Tables give the electron affinity of Ga as 0.30 eV. The element Ge has an electron affinity of 1.23 eV. What is the electron affinity of As? It is 0.80 eV. For Se, the electron affinity is 2.02 eV. The measured electron affinity of Br is 3.36 eV. The electron affinity of Kr is not positive, as its atom forms no stable anion. The measured electron affinity of Rb is 0.49 eV. The electron affinity of Sr is 0.052 eV. The measured electron affinity of Y is 0.31 eV. The element Zr has an electron affinity of 0.43 eV.